Formula	Symmetry	Case	Method	Remark	Volume per atom [Å^3/atom]	experiment
Be2Zn3S3Te2	R3m	-	r2SCAN	-	21.0	-
SnAu₂Sr₂	No. 71	-	r2SCAN	-	27.5	-
low-temperature PbTl₃Br₅	-	-	r²SCAN+rVV10	-	32.3	volume = 33.08 Å³/atom (diffraction)
NiCu3	Imm2	-	r2SCAN	-	11.2	-
NaCl-type InTe	-	-3% [111] uniaxial strain	HSE06	-	29.9	unstrained InTe (Fm-3m): volume = 29.22 Å³/atom (diffraction)
CuAg₃Cl₄	No. 121	under biaxial strain of +3.6% in the (100) plane	r²SCAN+rVV10	-	23.8	-
Mo₅VN₃	No. 156	-	r²SCAN+SOC	-	11.7	-
MnPd2PtO6	Cmmm	-	PET-OMat-S (machine-learned potential)	-	11.6	-
Al₂ZnAu₃	No. 123	-	r2SCAN	-	15.9	-
Fr2Pb3I8	C2/m	-	r²SCAN+rVV10	-	52.2	-
Co₅Ta₃	No. 65	-	EAM (force field)	doubtful: it relaxed to a cell whose proportions differ from the given one's by over 8%	13.1	-
TiLaO₂N	No. 24	-	r2SCAN	-	12.3	-
Ni2Pd4Cu3Sn3	P3m1	-	r2SCAN	-	14.8	-
GaAlB₂O₆	No. 13	-	r2SCAN	-	8.2	-
InHOS	P21/m	-	PBEsol	-	15.4	-
ZnAuLa₂Si₂	No. 187	-	SOGGA	-	22.1	-
TiPt₃Na₄O₈	No. 12	-	r2SCAN	-	12.1	-
HgCd₄Se₂Te₃	No. 160	under an applied pressure of 1 GPa	r2SCAN	-	32.0	-
hexagonal K3Bi	P63/mmc	-	PET-OMAD-S+D3(BJ) (machine-learned potential)	-	40.3	volume = 45.17 Å³/atom (diffraction)
C₁₄H₁₇NO₅	No. 4	-	r²SCAN+rVV10	-	8.9	-
MgTe2O5	Pbcn	-	r²SCAN+rVV10	-	14.3	volume = 14.44 Å³/atom (295 K, diffraction)
PdFeF₄	No. 12	-	r²SCAN+U	-	14.6	-
Ir₂USi₂	No. 129	-	r2SCAN	-	16.8	volume = 16.25 Å³/atom (diffraction)
MoNbW₆Ta₂	No. 38	-	MACE-MPA-0 (machine-learned potential)	-	16.6	-